Computed values

| Compound | Symmetry | Case | Functional | Remark | Result | experiment |
|---|---|---|---|---|---|---|
| RbCsO | R3m | (11-20) slab, 6.2 Å film | LDA | - | surface electron affinity 2.1 eV | - |
| PdAg2P2O7 | C2/c | hole-type charge carriers | HSE06 with spin–orbit coupling | - | Seebeck coefficient at 900 K and a carrier concentration of 1e+18 cm⁻³ 770 uV/K; Seebeck coefficient at 900 K and a carrier concentration of 1e+19 cm⁻³ 572 uV/K; Seebeck coefficient at 900 K and a carrier concentration of 1e+20 cm⁻³ 374 uV/K; Seebeck coefficient at 900 K and a carrier concentration of 1e+21 cm⁻³ 180 uV/K | - |
| amorphous As46Te54 | - | - | r2SCAN+rVV10 | a learned potential made the glass; its conductivities tend to be high | Cahill-Watson-Pohl minimum thermal conductivity at T = 300 K 0.25 W/m·K; glass-limit thermal conductivity from Cahill's formula for T ≫ ΘD 0.26 W/m·K; vL 2.22 km/s; transverse elastic wave velocity 1.20 km/s | - |
| film of hexagonal VB2 (10-12) on B1 MgO (100) | - | - | r2SCAN+rVV10 | this method failed a lab check: work of separation | separation work 2.04 J m-2 | - |
| Ga2Cd3HgY3 | P-62m | - | r2SCAN | - | electronic density of states N(EF) with SO coupling 0.30 per eV per atom | - |
| AlNaBr4 | Pnma | - | r2SCAN+rVV10 | - | energy offset between the first and second valence bands 0.00 eV | - |
| AgBa8As5 | I-4 | germanium-for-arsenic substitution (Ge_As) (site 1 of 2), 10% Ge | B1WC | - | total magnetization of the cell 1 μ_B | - |
| LaTl3Sb2Te6 | C2/m | - | r2SCAN+rVV10 | - | hull distance 19 meV atom⁻¹; cohesive energy of the solid 3.25 eV atom⁻¹; ρ 7.01 g cm⁻³; E_form (SOC) -0.551 eV atom⁻¹ | - |
| Fe4PdCr | F-43m | - | HSE06 | - | formation enthalpy 0.1 eV atom⁻¹ | - |
| Y3NdS6 | P21/m | - | r2SCAN | - | ε(0) 15 | - |
| CaSiB2O6 | R-3 | vacant oxygen site (Vac_O) | DD-RSH-CAM | - | ε(2+/0) − Ev 5.96 eV; Ec − ε(2+/0) 4.30 eV; acceptor ionization energy (0/1−) 8.17 eV; Ec − ε(0/1−) 2.09 eV; ε(1−/2−) − Ev 9.03 eV; Ec − ε(1−/2−) 1.23 eV | - |
| BaCdSb | C2/m | - | r2SCAN+rVV10 | - | hull distance 28 meV atom⁻¹; cohesive energy of the solid 2.99 eV atom⁻¹; ρ 5.82 g cm⁻³; E_form (SOC) -0.877 eV atom⁻¹ | - |
| YLaCN2O2 | P3m1 | at 10 GPa | HSE06 | - | unit-cell edge length a 3.752 Å; lattice constant c 8.114 Å; ρ 5.032 g cm⁻³; mean nearest-neighbour distance 1.800 Å; shortest N–X distance (X in the first shell) 1.214 Å; longest center-to-vertex distance in the N coordination polyhedron 1.217 Å | - |
| film of fcc Cu (111) on P-AuBr (001) | - | - | r2SCAN+rVV10 | this method failed a lab check: work of separation | separation work 0.422 J m-2 | - |
| PtTi6Ge2 | P-62m | neutral platinum on the titanium site (Pt_Ti) (13-fold site), 27-atom cell | PBEsol | - | electronic density of states near the Fermi level (within about 0.4 eV) 0.967 states/eV per atom | - |
| Na2KBO3 | Pmmn | - | r2SCAN | - | avg. Bader vol. (K) 19.8 Å³; avg. Bader vol. (Na) 8.2 Å³; avg. Bader vol. (B) 1.7 Å³; avg. Bader vol. (O) 18.2 Å³ | - |
| CuCeK2Cl8 | P-1 | - | HSE06 | - | magnitude of the largest Cu magnetic moment within atomic spheres 0.66 μ_B | - |
| Al2WTi | I4/mmm | - | r2SCAN | - | total magnetic moment per atom 0.0 μB/atom | - |
| 1L-SnSe/IrTe2 interface | - | - | r2SCAN+rVV10 | - | work of adhesion W_adh for rigid separation 0.412 J m-2; vertical distance between the monolayer and the surface 3.208 Å; work function Φ of the contact 5.115 eV; vacuum level shift on adding the 2D layer -0.481 eV | - |
| AlCrRhO6 | P42nm | at 300 K | r2SCAN | - | phonon frequency at 50% of cumulative κ_lat (grain size 100 nm) 129 1/cm; phonon frequency at 90% of cumulative κ_lat (grain size 100 nm) 290 1/cm | - |
| Ca3SnF2 | Cmcm | - | r2SCAN | - | maximum polar-mode LO frequency ωLO 407 1/cm | - |
| PtKRbC2 | P3m1 | - | r2SCAN shifted to the HSE06 gap with spin–orbit coupling | - | calculated absorption edge offset above Eg 0.01 eV; theoretical maximum power conversion efficiency of a 0.5 μm thick solar cell from direct absorption 32.8 % | - |
| CsBrF2 | Pnnm | +1.5% biaxial strain in the (010) plane, other dimensions held | G0W0+BSE | - | lowest direct exciton binding energy 3.948 eV; lowest bright exciton energy 6.135 eV; n at 589 nm including e–h interaction 1.505 | - |
| Suzuki-type MnNa6Cl8 | - | - | r2SCAN+U | - | hull distance 0.0 meV atom⁻¹; ρ 2.27 g cm⁻³ | - |
| ZnAg2SiSSe3 | Cm | +2.4% biaxial strain in the (001) plane, other dimensions held | r2SCAN | doubtful | direction-averaged hole mass mh (harmonic mean) 0.552 m₀ | - |
| Zr3Hf2MgN6 | C2/m | - | r2SCAN | - | 400–700 nm absorption cross section per volume of a sphere in water in the small-particle limit 48 μm²/μm³; 700–1350 nm absorption cross section per volume of a sphere in water in the small-particle limit 3.6 μm²/μm³ | - |
| ordered TlTe0.5S1.5 | Pnma | - | HSE06 | - | calculated minimum vertical gap between the valence and conduction bands 1.91 eV; calculated energy gap including spin-orbit interaction 1.60 eV; calculated smallest direct gap including spin–orbit coupling (SOC) 1.70 eV | smallest direct gap 1.61 eV (UV/Vis/NIR absorption) |
| Tl2HSBr | P21/m | +1% uniaxial strain along [100] | PBEsol | - | ε(0) 31 | - |
| Co2La2SiC | Immm | - | r2SCAN | - | volume 18 Å^3/atom | - |
| cubic GaSb (110) on cubic Li2Se (110), lattice match 2 | - | - | r2SCAN+rVV10 with HSE06 band edges | - | Ev(film) - Ev(substrate) 2.46 eV; Ec(film) - Ec(substrate) -0.601 eV | - |
| monoclinic ZrO2 | P21/c | chlorine-for-oxygen substitution neighboring a hafnium-for-zirconium substitution (Cl_O–Hf_Zr) | r2SCAN | - | metastable ε(2+/1+) − Ev -0.21 eV | - |
| MgMoO4 | Cmcm | - | MS1 | doubtful | electron band mass 3.17 m₀ | - |